Calculated properties

Rb2AgTaS4 (I-4) / HSEsol / calculated min. direct gap: 2.47 eV / calculated band gap including spin-orbit coupling: 2.44 eV / volumetric mass density: 4.18 g/cm³ / decomposition energy (negative if stable): 77 meV per atom
Li3InBr6 (C2/c) / HSE06 hybrid DFT / calculated min. direct gap: 3.97 eV
KCuH2 (Immm) / r2SCAN meta-GGA / calculated min. direct gap: 1.79 eV
SrSnP2Se6 (Pc) / HSE06 hybrid DFT / calculated min. direct gap: 2.43 eV
LiMoO2(AsO4) (Pna21) / HSE06 hybrid DFT / calculated min. direct gap: 4.42 eV
Li4HfGeN4 (P21/m) / HSE06 hybrid DFT / calculated min. direct gap: 3.43 eV
FrFeF6 (R-3) / r2SCAN+U / calculated min. direct gap: 2.66 eV
CsKHfCl6 (F-43m) / HSE06 hybrid DFT / calculated min. direct gap: 5.52 eV
Cs2LiInF6 (Fm-3m) / HSE06 hybrid DFT / calculated min. direct gap: 7.75 eV / volumetric mass density: 4.95 g/cm³ / decomposition energy (negative if stable): 30 meV per atom
BaSnS2 (P21/c) / r2SCAN+rVV10 / calculated min. direct gap: 2.24 eV; vs observed: band gap 2.4 eV (monoclinic)
zinc antimonate (P-31m) / HSE06 hybrid DFT / calculated min. direct gap: 3.60 eV; vs observed: ZnSb2O6 (P42/mnm): band gap 3.31 eV (single crystal, 295 K, UV-vis absorption edge)
Co2F7 (Cm) / r2SCAN meta-GGA / calculated min. direct gap: 0.51 eV